formula  symmetry  theory  result  experiment
TiNi6Cu  P4/mmm  r2SCAN  unscreened Drude plasma frequency ħω_p 3.99 eV; minimum unscreened ħω_p over polarizations 3.87 eV; lowest-energy plasmon 11.47 eV; −Re(ε)/Im(ε) at a wavelength of 633 nm 0.27; solar absorptivity of the opaque material 34 %; daylight transmission at 10 nm thickness 13 %  -
trigonal Hf$_3$GeCN  P-3m1, No. 164  r2SCAN  unscreened Drude plasma frequency ħω_p 4.16 eV; minimum unscreened ħω_p over polarizations 3.89 eV; lowest-energy plasmon 19.81 eV; −Re(ε)/Im(ε) at a wavelength of 633 nm 0.17; solar absorptivity of the opaque material 39 %; daylight transmission at 10 nm thickness 22 %  -
hexagonal Co$_6$RhPt  P-6m2, No. 187  r2SCAN  unscreened Drude plasma frequency ħω_p 5.60 eV; minimum unscreened ħω_p over polarizations 5.46 eV; −Re(ε)/Im(ε) at a wavelength of 633 nm 0.28; solar absorptivity of the opaque material 31 %; daylight transmission at 10 nm thickness 11 %; width of the hyperbolic region 0.00 eV  -
tetragonal WRh$_6$Sn  P4/mmm, No. 123  r2SCAN  unscreened Drude plasma frequency ħω_p 4.41 eV; minimum unscreened ħω_p over polarizations 3.89 eV; solar absorptivity of the opaque material 34 %; daylight transmission at 10 nm thickness 8 %; width of the hyperbolic region 0.00 eV; average interband dielectric loss factor ε″ over the 800–2500 nm band 49  -
hexagonal Lu$_3$Ni$_8$Al  P6$_3$/mmc, No. 194  r2SCAN  unscreened Drude plasma frequency ħω_p 2.44 eV; minimum unscreened ħω_p over polarizations 2.10 eV; lowest-energy plasmon 14.09 eV; −Re(ε)/Im(ε) at a wavelength of 633 nm 0.26; solar absorptivity of the opaque material 37 %; daylight transmission at 10 nm thickness 22 %  -
orthorhombic Sc$_6$Pt$_5$In  Cmmm, No. 65  r2SCAN  unscreened Drude plasma frequency ħω_p 4.89 eV; minimum unscreened ħω_p over polarizations 4.56 eV; lowest-energy plasmon 12.29 eV; −Re(ε)/Im(ε) at a wavelength of 633 nm 0.56; solar absorptivity of the opaque material 40 %; daylight transmission at 10 nm thickness 51 %  -
cubic VMnSb  F-43m, No. 216  r2SCAN  unscreened Drude plasma frequency ħω_p 3.70 eV; lowest-energy plasmon 16.01 eV; solar absorptivity of the opaque material 56 %; daylight transmission at 10 nm thickness 34 %; average interband dielectric loss factor ε″ over the 800–2500 nm band 12  -
orthorhombic Ru$_3$RhGa$_4$  Pmmm, No. 47  r2SCAN  unscreened Drude plasma frequency ħω_p 6.00 eV; minimum unscreened ħω_p over polarizations 5.27 eV; lowest-energy plasmon 19.71 eV; solar absorptivity of the opaque material 40 %; daylight transmission at 10 nm thickness 36 %; width of the hyperbolic region 0.00 eV  -
tetragonal Ti$_9$NbAl$_2$  P4/mmm, No. 123  r2SCAN  unscreened Drude plasma frequency ħω_p 2.44 eV; lowest-energy plasmon 17.17 eV; −Re(ε)/Im(ε) at a wavelength of 633 nm 0.11; solar absorptivity of the opaque material 38 %; daylight transmission at 10 nm thickness 21 %; width of the hyperbolic region 0.00 eV  -
trigonal SnNb$_6$S$_8$  P-3, No. 147  r2SCAN  unscreened Drude plasma frequency ħω_p 2.07 eV; minimum unscreened ħω_p over polarizations 0.56 eV; lowest-energy plasmon 21.33 eV; solar absorptivity of the opaque material 54 %; daylight transmission at 10 nm thickness 29 %; width of the hyperbolic region 0.39 eV  -
tetragonal Hf$_2$TaAl  P4/mmm, No. 123  r2SCAN  unscreened Drude plasma frequency ħω_p 4.57 eV; minimum unscreened ħω_p over polarizations 3.13 eV; lowest-energy plasmon 18.70 eV; solar absorptivity of the opaque material 45 %; daylight transmission at 10 nm thickness 25 %; width of the hyperbolic region 0.00 eV  -
tetragonal Sc$_3$ZrAg$_2$  P4/mmm, No. 123  r2SCAN  unscreened Drude plasma frequency ħω_p 3.72 eV; minimum unscreened ħω_p over polarizations 2.77 eV; lowest-energy plasmon 12.24 eV; −Re(ε)/Im(ε) at a wavelength of 633 nm 0.44; solar absorptivity of the opaque material 40 %; daylight transmission at 10 nm thickness 38 %  -
tetragonal Co$_3$Ru  I4/mmm, No. 139  r2SCAN  unscreened Drude plasma frequency ħω_p 5.30 eV; minimum unscreened ħω_p over polarizations 4.78 eV; lowest-energy plasmon 21.79 eV; −Re(ε)/Im(ε) at a wavelength of 633 nm 0.13; solar absorptivity of the opaque material 34 %; daylight transmission at 10 nm thickness 15 %  -
BaPd2Au  R-3m  r2SCAN  unscreened Drude plasma frequency ħω_p 5.17 eV; minimum unscreened ħω_p over polarizations 2.53 eV; lowest-energy plasmon 20.17 eV; solar absorptivity of the opaque material 47 %; width of the hyperbolic region 0.24 eV  -
rhombohedral Mg$_2$CuAu$_4$Sn  R-3m, No. 166  r2SCAN  unscreened Drude plasma frequency ħω_p 7.05 eV; minimum unscreened ħω_p over polarizations 6.93 eV; lowest-energy plasmon 11.92 eV; −Re(ε)/Im(ε) at a wavelength of 633 nm 0.78; solar absorptivity of the opaque material 24 %; daylight transmission at 10 nm thickness 19 %  -
orthorhombic Ti$_4$PdN$_2$  Cmcm, No. 63  r2SCAN  unscreened Drude plasma frequency ħω_p 3.24 eV; minimum unscreened ħω_p over polarizations 2.02 eV; lowest-energy plasmon 11.56 eV; −Re(ε)/Im(ε) at a wavelength of 633 nm 0.10; solar absorptivity of the opaque material 43 %; daylight transmission at 10 nm thickness 27 %  -
tetragonal NbRhPdPt  I-4m2, No. 119  r2SCAN  unscreened Drude plasma frequency ħω_p 4.72 eV; minimum unscreened ħω_p over polarizations 4.66 eV; lowest-energy plasmon 23.35 eV; solar absorptivity of the opaque material 40 %; daylight transmission at 10 nm thickness 14 %; width of the hyperbolic region 0.00 eV  -
cubic Ca$_5$Pd$_6$Si$_6$  Im-3m, No. 229  r2SCAN  unscreened Drude plasma frequency ħω_p 3.82 eV; lowest-energy plasmon 14.07 eV; solar absorptivity of the opaque material 52 %; daylight transmission at 10 nm thickness 32 %; average interband dielectric loss factor ε″ over the 800–2500 nm band 19  -
monoclinic Ca$_4$Sn$_5$Ge$_2$  P2/m, No. 10  r2SCAN  unscreened Drude plasma frequency ħω_p 3.84 eV; minimum unscreened ħω_p over polarizations 3.65 eV; lowest-energy plasmon 13.02 eV; −Re(ε)/Im(ε) at a wavelength of 633 nm 0.47; solar absorptivity of the opaque material 40 %; daylight transmission at 10 nm thickness 30 %  -
Y3Co2Sn7  Cmmm  r2SCAN  unscreened Drude plasma frequency ħω_p 3.55 eV; minimum unscreened ħω_p over polarizations 2.21 eV; lowest-energy plasmon 14.23 eV; solar absorptivity of the opaque material 43 %; daylight transmission at 10 nm thickness 18 %; width of the hyperbolic region 0.00 eV  -
NiSi2  Cmce  r2SCAN  unscreened Drude plasma frequency ħω_p 4.20 eV; minimum unscreened ħω_p over polarizations 3.32 eV; lowest-energy plasmon 20.81 eV; solar absorptivity of the opaque material 45 %; daylight transmission at 10 nm thickness 24 %; width of the hyperbolic region 0.00 eV  NiSi2 (Fm-3m): plasma energy 4.6 eV (Drude fit to optical constants)
trigonal Ti$_6$O  P-31c, No. 163  r2SCAN  unscreened Drude plasma frequency ħω_p 2.18 eV; lowest-energy plasmon 9.59 eV; solar absorptivity of the opaque material 42 %; daylight transmission at 10 nm thickness 17 %; width of the hyperbolic region 0.00 eV; average interband dielectric loss factor ε″ over the 800–2500 nm band 39  -
orthorhombic Ba$_2$RhZn$_3$  Fmmm, No. 69  r2SCAN  unscreened Drude plasma frequency ħω_p 3.60 eV; minimum unscreened ħω_p over polarizations 2.72 eV; lowest-energy plasmon 9.62 eV; −Re(ε)/Im(ε) at a wavelength of 633 nm 0.37; solar absorptivity of the opaque material 40 %; daylight transmission at 10 nm thickness 33 %  -
orthorhombic Hf$_2$AsPS$_2$  Imm2, No. 44  r2SCAN  unscreened Drude plasma frequency ħω_p 1.74 eV; minimum unscreened ħω_p over polarizations 0.77 eV; lowest-energy plasmon 20.67 eV; solar absorptivity of the opaque material 59 %; width of the hyperbolic region 0.33 eV  -
rhombohedral Y$_8$Au$_3$Te$_4$Se  R-3m, No. 166  r2SCAN+rVV10  unscreened Drude plasma frequency ħω_p 2.19 eV; minimum unscreened ħω_p over polarizations 2.01 eV; lowest-energy plasmon 14.49 eV; solar absorptivity of the opaque material 56 %; daylight transmission at 10 nm thickness 53 %; width of the hyperbolic region 0.00 eV  -
AgAu4Zn4  I4/m  r2SCAN  unscreened Drude plasma frequency ħω_p 7.72 eV; minimum unscreened ħω_p over polarizations 7.57 eV; −Re(ε)/Im(ε) at a wavelength of 633 nm 1.3; solar absorptivity of the opaque material 19 %; daylight transmission at 10 nm thickness 29 %; width of the hyperbolic region 0.00 eV  -
tetragonal Cu$_5$AuGa$_2$  I4/mmm, No. 139  r2SCAN  unscreened Drude plasma frequency ħω_p 8.25 eV; minimum unscreened ħω_p over polarizations 7.96 eV; lowest-energy plasmon 14.85 eV; −Re(ε)/Im(ε) at a wavelength of 633 nm 0.85; solar absorptivity of the opaque material 23 %; daylight transmission at 10 nm thickness 31 %  -
orthorhombic Zr$_2$Sb  Pnma, No. 62  r2SCAN  unscreened Drude plasma frequency ħω_p 2.59 eV; minimum unscreened ħω_p over polarizations 2.28 eV; lowest-energy plasmon 17.04 eV; solar absorptivity of the opaque material 47 %; daylight transmission at 10 nm thickness 27 %; width of the hyperbolic region 0.00 eV  -
orthorhombic Ni$_2$SnAs  Pmmn, No. 59  r2SCAN  unscreened Drude plasma frequency ħω_p 5.75 eV; minimum unscreened ħω_p over polarizations 5.11 eV; lowest-energy plasmon 18.00 eV; −Re(ε)/Im(ε) at a wavelength of 633 nm 0.32; solar absorptivity of the opaque material 37 %; daylight transmission at 10 nm thickness 32 %  -
CaScIr  P4/nmm  r2SCAN  unscreened Drude plasma frequency ħω_p 2.54 eV; minimum unscreened ħω_p over polarizations 2.41 eV; lowest-energy plasmon 10.70 eV; −Re(ε)/Im(ε) at a wavelength of 633 nm 0.60; solar absorptivity of the opaque material 46 %; daylight transmission at 10 nm thickness 48 %  -
Hf3ZrAg2  P4mm  r2SCAN  unscreened Drude plasma frequency ħω_p 3.51 eV; minimum unscreened ħω_p over polarizations 3.26 eV; lowest-energy plasmon 13.42 eV; solar absorptivity of the opaque material 44 %; daylight transmission at 10 nm thickness 21 %; width of the hyperbolic region 0.00 eV  -
tetragonal Ca$_4$PtBiO  I4mm, No. 107  r2SCAN+rVV10  unscreened Drude plasma frequency ħω_p 2.34 eV; minimum unscreened ħω_p over polarizations 0.97 eV; lowest-energy plasmon 9.02 eV; solar absorptivity of the opaque material 68 %; daylight transmission at 10 nm thickness 42 %; width of the hyperbolic region 0.33 eV  -